Computed values

According to DFT-HSE06, YbFe<sub>2</sub>Ge<sub>2</sub> (100) (space group #139) (film 5.8 angstroms in thickness) has a calculated E<sub>gap</sub> of 0.00 eV. Experiment gives bulk YbFe2Ge2 (I4/mmm) a band gap of 0 eV (a metal, no gap).

At the r2SCAN+U level, Co<sub>2</sub>SiO<sub>4</sub> (space group #227) (temp. 600 K) shows a cutoff frequency for 50% of the phonon heat transport of 95 cm^-1 and a cutoff frequency for 90% of the phonon heat transport of 230 cm^-1.